{"compound": "monoclinic CsTlBeBr₄", "space_group": "P2₁/m, No. 11", "method": "r2SCAN+rVV10 shifted to the HSE06 gap", "long-wavelength refractive index": 1.90, "ε_∞": 3.61, "n at 589 nm": 1.95, "long-wavelength birefringence": 0.045, "Δn(589 nm)": 0.053, "constringence": 26}
{"compound": "Tl2ScGaCl6", "space_group": "R-3", "method": "r2SCAN+rVV10 shifted to the HSE06 gap", "long-wavelength refractive index": 2.02, "ε_∞": 4.09, "n at 589 nm": 2.10, "long-wavelength birefringence": 0.037, "Δn(589 nm)": 0.040, "constringence": 18}
{"compound": "tetragonal K₂CuBr₅", "space_group": "I4mm, No. 107", "method": "r2SCAN+rVV10 shifted to the HSE06 gap", "long-wavelength refractive index": 3.44, "ε_∞": 11.8, "long-wavelength birefringence": 1.815, "Δn(589 nm)": 0.909, "photon energy at which the direct absorption coefficient reaches 1 μm⁻¹ [eV]": 0.81}
{"compound": "monoclinic Sr₂CePtO₆", "space_group": "P2₁/c, No. 14", "method": "r2SCAN shifted to the HSE06 gap", "long-wavelength refractive index": 2.22, "ε_∞": 4.91, "n at 589 nm": 2.31, "long-wavelength birefringence": 0.009, "Δn(589 nm)": 0.011, "constringence": 17}
{"compound": "tetragonal Tl₃BeCl₅", "space_group": "I4/mcm, No. 140", "method": "r2SCAN+rVV10 shifted to the HSE06 gap", "long-wavelength refractive index": 2.02, "ε_∞": 4.08, "n at 589 nm": 2.08, "long-wavelength birefringence": 0.024, "Δn(589 nm)": 0.028, "constringence": 24}
{"compound": "Cs2LaGdS4", "space_group": "P-3m1", "method": "r2SCAN+rVV10 shifted to the HSE06 gap", "long-wavelength refractive index": 2.17, "ε_∞": 4.71, "n at 589 nm": 2.28, "long-wavelength birefringence": 0.069, "Δn(589 nm)": 0.086, "constringence": 14}
{"compound": "triclinic Fr₂Ga₂SeS₃", "space_group": "P1, No. 1", "method": "r2SCAN+rVV10 shifted to the HSE06 gap", "long-wavelength refractive index": 2.05, "ε_∞": 4.18, "n at 589 nm": 2.11, "long-wavelength birefringence": 0.123, "Δn(589 nm)": 0.137, "constringence": 21}
{"compound": "Rb3KTl2Cl6", "space_group": "C2/m", "method": "r2SCAN+rVV10 shifted to the HSE06 gap", "long-wavelength refractive index": 1.72, "ε_∞": 2.95, "n at 589 nm": 1.75, "long-wavelength birefringence": 0.005, "Δn(589 nm)": 0.006, "constringence": 29}
{"compound": "trigonal CdIBr", "space_group": "P3m1, No. 156", "method": "r2SCAN shifted to the HSE06 gap + spin-orbit coupling", "long-wavelength refractive index": 2.14, "ε_∞": 4.57, "n at 589 nm": 2.23, "long-wavelength birefringence": 0.045, "Δn(589 nm)": 0.053, "constringence": 16}
{"compound": "tetragonal Ca₄AsSe₂Cl", "space_group": "I4/mmm, No. 139", "method": "r2SCAN+rVV10 shifted to the HSE06 gap", "long-wavelength refractive index": 2.33, "ε_∞": 5.42, "n at 589 nm": 2.55, "long-wavelength birefringence": 0.035, "Δn(589 nm)": 0.132, "photon energy at which the direct absorption coefficient reaches 1 μm⁻¹ [eV]": 2.28}
{"compound": "monoclinic lanthanum sesquisulfide", "space_group": "C2/m, No. 12", "method": "r2SCAN+rVV10 shifted to the HSE06 gap", "long-wavelength refractive index": 2.28, "ε_∞": 5.19, "n at 589 nm": 2.42, "long-wavelength birefringence": 0.059, "Δn(589 nm)": 0.063, "constringence": 11, "experiment": "La2S3 (γ, Th3P4-defect structure, I-43d): refractive index = 2.8 (at 550 nm), electronic permittivity = 7"}
{"compound": "rhombohedral Fr₂LiPd₃F₁₂", "space_group": "R3̄m, No. 166", "method": "r2SCAN shifted to the HSE06 gap", "long-wavelength refractive index": 1.88, "ε_∞": 3.54, "n at 589 nm": 2.13, "long-wavelength birefringence": 0.224, "Δn(589 nm)": 0.551, "photon energy at which the direct absorption coefficient reaches 1 μm⁻¹ [eV]": 2.30}
{"compound": "monoclinic Si(NH₂)₂F₂", "space_group": "C2/m, No. 12", "method": "r2SCAN+rVV10 shifted to the HSE06 gap", "long-wavelength refractive index": 1.57, "ε_∞": 2.46, "n at 589 nm": 1.58, "long-wavelength birefringence": 0.019, "Δn(589 nm)": 0.021, "constringence": 94}
{"compound": "C4H16Mn2N2O14P2", "space_group": "P21/c", "method": "r2SCAN+U+rVV10 shifted to the HSE06 gap", "long-wavelength refractive index": 1.60, "ε_∞": 2.55, "n at 589 nm": 1.61, "long-wavelength birefringence": 0.067, "Δn(589 nm)": 0.071, "constringence": 58}
{"compound": "NH4PO2N2H4", "space_group": "P21/c", "method": "r2SCAN+rVV10 shifted to the HSE06 gap", "long-wavelength refractive index": 1.55, "ε_∞": 2.40, "n at 589 nm": 1.56, "long-wavelength birefringence": 0.027, "Δn(589 nm)": 0.027, "constringence": 72}
{"compound": "Ga2S3", "space_group": "P6122", "method": "r2SCAN shifted to the HSE06 gap", "long-wavelength refractive index": 2.35, "ε_∞": 5.52, "n at 589 nm": 2.46, "long-wavelength birefringence": 0.110, "Δn(589 nm)": 0.128, "constringence": 17, "experiment": "Ga2S3 (β, monoclinic, Cc): size of the birefringence = 0.0239 (single crystal); Ga2S3 (γ, F-43m): electronic permittivity = 5.8 (298 K, infrared reflectivity)"}
{"compound": "rhombohedral yttrium orthoaluminate", "space_group": "R3̄c, No. 167", "method": "r2SCAN shifted to the HSE06 gap", "long-wavelength refractive index": 1.92, "ε_∞": 3.69, "n at 589 nm": 1.94, "long-wavelength birefringence": 0.046, "Δn(589 nm)": 0.047, "constringence": 57, "experiment": "YAlO3 (Pnma): refractive index = 1.95 (single crystal, at 370 nm, Ce-activated), size of the birefringence = 0.017 (single crystal, at 589 nm); YAlO3 (orthorhombic distorted perovskite (Pbnm), Pnma): electronic permittivity = 3.7 (single crystal, along c, 300 K, spectroscopic ellipsometry)"}
{"compound": "triclinic C₁₅H₁₉AgBrN₃O", "space_group": "P1̄, No. 2", "method": "r2SCAN+rVV10 shifted to the HSE06 gap", "long-wavelength refractive index": 1.74, "ε_∞": 3.03, "n at 589 nm": 1.77, "long-wavelength birefringence": 0.086, "Δn(589 nm)": 0.093, "constringence": 31}
{"compound": "Rb3Tl3MgBr8", "space_group": "R-3m", "method": "r2SCAN+rVV10 shifted to the HSE06 gap", "long-wavelength refractive index": 1.80, "ε_∞": 3.26, "n at 589 nm": 1.85, "long-wavelength birefringence": 0.027, "Δn(589 nm)": 0.033, "constringence": 23}
{"compound": "rhombohedral beryllium phosphorus nitride", "space_group": "R3̄, No. 148", "method": "r2SCAN shifted to the HSE06 gap", "long-wavelength refractive index": 2.01, "ε_∞": 4.04, "n at 589 nm": 2.04, "long-wavelength birefringence": 0.014, "Δn(589 nm)": 0.014, "constringence": 54}
{"compound": "hexagonal CmHBr₂", "space_group": "P6₃/mmc, No. 194", "method": "r2SCAN+rVV10 shifted to the HSE06 gap", "long-wavelength refractive index": 2.08, "ε_∞": 4.34, "n at 589 nm": 2.14, "long-wavelength birefringence": 0.076, "Δn(589 nm)": 0.087, "constringence": 28}
{"compound": "monoclinic Sr₅Fe₃F₁₉", "space_group": "Cc, No. 9", "method": "r2SCAN+U shifted to the HSE06 gap", "long-wavelength refractive index": 1.52, "ε_∞": 2.31, "n at 589 nm": 1.53, "long-wavelength birefringence": 0.021, "Δn(589 nm)": 0.022, "constringence": 59}
{"compound": "trigonal Cs₃CaGe₂Br₉", "space_group": "P3̄m1, No. 164", "method": "r2SCAN+rVV10 shifted to the HSE06 gap", "long-wavelength refractive index": 2.08, "ε_∞": 4.35, "n at 589 nm": 2.23, "long-wavelength birefringence": 0.010, "Δn(589 nm)": 0.017, "constringence": 8.0}
{"compound": "monoclinic NiGa₂GeO₆", "space_group": "C2/c, No. 15", "method": "r2SCAN+U shifted to the HSE06 gap", "long-wavelength refractive index": 1.90, "ε_∞": 3.62, "n at 589 nm": 1.93, "long-wavelength birefringence": 0.034, "Δn(589 nm)": 0.033, "constringence": 38}